Computed values

Formula & Symmetry & System & Theory & Remark & Result & expt. \\
\hline
perovskite CaSnO$_{3}$(001) contacted by orthorhombic ScGe(010) & - & - & r2SCAN+rVV10 with HSE06 band edges & this method failed a lab check: a barrier's change between two metals on one substrate & electron barrier height 0.08 eV; hole barrier height 4.13 eV & - \\
ordered Ba$_{0.5}$Sr$_{0.5}$CuSeF & P4mm & oxygen-on-fluorine substitution (O$_{\mathrm{F}}$), in the growth limit that most favours this defect & r2SCAN with HSE06 band edges & - & formation energy (charge 0, Fermi level at VBM) 0.63 eV; formation energy (charge -1, Fermi level at VBM) 0.73 eV & - \\
MnGaO$_{3}$ & Cmcm & - & r2SCAN+U & - & compression modulus 185 GPa & - \\
RuCuAl & Cmmm & - & DFT-r2SCAN & - & energy width ΔE of the hyperbolic window 0.00 eV; ⟨ε$_{2}$^inter⟩ (800–2500 nm) 31 & - \\
HfNi$_{2}$B$_{2}$ & C2/c & - & DFT-r2SCAN & - & modulus of rigidity 117 GPa; E-modulus 300 GPa & - \\
Zn$_{3}$TeS$_{2}$ & Cc & - & DFT-r2SCAN & - & elastic modulus c$_{44}$ 28.1 GPa; elastic modulus c$_{55}$ 27.2 GPa; elastic modulus c$_{66}$ 35.8 GPa; elastic modulus c$_{15}$ 11.3 GPa; elastic modulus c$_{25}$ -11.2 GPa; elastic modulus c$_{35}$ -0.5 GPa & - \\
K$_{2}$CoS$_{2}$ & Ibam & - & DFT-HSE06 & - & calculated smallest direct band-gap energy E$_{g}$,dir 3.70 eV & - \\
YSc$_{2}$NiCu$_{2}$Al$_{3}$ & Amm2 & - & DFT-r2SCAN & - & free-carrier plasma frequency 4.14 eV; rms band velocity at the Fermi level 4.00 ×10⁵ m/s; figure of merit ρ$_{0λ}$ 12.2 ×10⁻¹⁶ Ω m²; smallest principal plasma frequency 3.72 eV; largest principal value of ω$_{p}$ 4.62 eV; product of resistivity and electron mean free path along the most favourable axis 8.96 ×10⁻¹⁶ Ω m² & - \\
Bi$_{3}$SbS$_{2}$Te$_{4}$ & P1 & neutral hydrogen interstitial (H$_{\mathrm{i}}$), 30-site supercell, all Δμ = 0 relative to the elemental phases & HSE06+D3(BJ) & doubtful: it includes the strain energy of another functional's geometry & formation energy E$_{f}$ 0.68 eV & - \\
XeCl$_{2}$ (xenon dichloride) & I4/mmm & - & rVV10 & without LO-TO splitting & maximum zone-center phonon frequency (no LO-TO splitting) 437 1/cm & - \\
Fe$_{2}$Si (diiron silicide) & P$\bar{3}$m1 & biaxially strained by +0.5% in the (0001) plane & HISS & - & total magnetic moment per atom 1.69 Bohr magnetons per atom & - \\
Ba$_{2}$Au$_{3}$Zn & Fmmm & - & DFT-r2SCAN & - & CIELAB lightness 77; redness (a*) -3; yellowness (b*) 6; metric chroma C*$_{ab}$ 7 & - \\
CuZn$_{2}$GaS$_{4}$ & I$\bar{4}$ & - & DFT-r2SCAN & - & ion-clamped dielectric constant (r²SCAN) 6.26 & - \\
SnGe9 & P2/c & - & DFT-HSE06 & - & calculated smallest direct band-gap energy E$_{g}$,dir 0.52 eV; calculated electronic band gap E$_{g}$ with SOC included 0.38 eV & Ge0.9Sn0.1 (alloy, Fd-3m): smallest direct gap 0.53 eV (film, 59 nm, 82 K, photovoltage spectroscopy) \\
AgAuTeS$_{3}$ & P2$_{1}$/m & T = 300 K & DFT-r2SCAN & - & median group velocity v$_{g}$ of the heat carriers in the most thermally resistive direction 1.0 km/s; median relaxation time of heat-carrying phonons along the lowest-κ direction 30 ps & - \\
Bi5O7(NO3) & P21/c & Pb on Bi's site, site 4e at 0.3 0.56 0.41, in equilibrium with the phases into which the crystal would decompose & r2SCAN with HSE06 band edges & - & formation energy (charge +2, Fermi level at VBM) -0.36 eV; formation energy (charge -1, Fermi level at VBM) 1.96 eV & - \\